DFT results

Experiment gives CoCl2 (R-3m) a formation enthalpy of -313 kJ/mol (298 K, assessed thermochemical data). r2SCAN+rVV10 gives CoCl2 in Pa-3, cubic a heat of formation of -0.9 eV per atom.
In experiments on unstrained AlP (F-43m), the thermal conductivity is 0.9 W/(cm K) (300 K). PBEsol predicts that zinc blende AlP in F-43m, cubic (+0.8% biaxial strain in the (110) plane) has a frequency of the lowest Γ-point optical mode (negative values denote imaginary frequencies) of 426.3 cm^-1, a lattice thermal conductivity (κ_xx + κ_yy + κ_zz)/3 at 300 K of 82.98 W/(m·K) and an orientation-averaged phonon thermal conductivity at 300 K for isotopically pure material of 82.98 W/(m·K).
r2SCAN gives VMnCs2F6 in Fm-3m, cubic a heat of formation of -3.0 eV per atom.
HSE06 gives Sr2ScGaO5 in Ima2 a computed direct band gap of 4.50 eV.
HSE06 gives PtSnS4 in P-3m1, trigonal a computed electronic band gap of 1.3 eV.
PBEsol, quasi-harmonic to first order predicts that AcB2C2 in P4/mbm, tetragonal has an α_L (directional mean, 300 K, PBEsol) of 4.7 10⁻⁶/K, a DFT-PBEsol average linear TEC in the range 300–1000 K of 5.9 10⁻⁶/K and a thermodynamic Gruneisen parameter γ_th from PBEsol at T = 300 K of 1.04.
When TiCu (P4/nmm) is measured, the volume is 14.22 Å³/atom (diffraction). EAM (force field) predicts that gamma-TiCu in P4/nmm has a mean atomic volume of 15 Å^3/atom.
PBE gives Mg3Tm in R-3m, rhombohedral a density of 4.05 g/cm^3, an energy relative to the most stable decomposition products of 10 meV per atom and a DOS at the Fermi level of 0.84 per eV per atom.
Experiment gives HgAg2I4 (I-4) a density of 6.02 g/cm³. r2SCAN+rVV10 predicts that HgAg2I4 in I-4, tetragonal has a density of 6.03 g/cm^3, an energy relative to the most stable decomposition products of 5 meV per atom and a crystal binding energy relative to isolated atoms of 2.13 eV per atom.
r2SCAN gives ZnBa2P2 in Ibam, orthorhombic a mean atomic volume of 29 Å^3/atom.
PET-MAD-S 1.6 (machine-learned potential) gives a sheet of SnZrSe4 (-0.75% biaxial strain in its plane) an E(ε) − E(0) of 1.151 meV per atom and a mean in-plane 2D stress (positive = tensile) of -0.586 N/m.
r2SCAN predicts that Sc2SiI in P63/mmc has a shear elastic modulus of 34 GPa and an E of 83 GPa.
EAM (force field) gives hcp Ru (at 4.5 GPa) a frequency of the lowest Γ-point optical mode (negative values denote imaginary frequencies) of 150.8 cm^-1.
DD-r2SCANH with spin-orbit coupling gives PtK2C2 in P-3m1, trigonal a computed electronic band gap of 1.4 eV.
r2SCAN predicts that Ti2Hf4C in P-3m1, trigonal has a mean atomic volume of 18 Å^3/atom.
r2SCAN predicts that HfZr3N4 in I4/mmm has a c33 of 565.9 GPa, a c44 of 127.0 GPa, a Poisson's ratio (Voigt–Reuss–Hill average) of 0.250, a longitudinal acoustic velocity (polycrystalline average) of 7.393 km s⁻¹, a transverse sound velocity v_t of the polycrystalline aggregate of 4.269 km s⁻¹ and a Debye temperature from elastic constants of 617.3 K.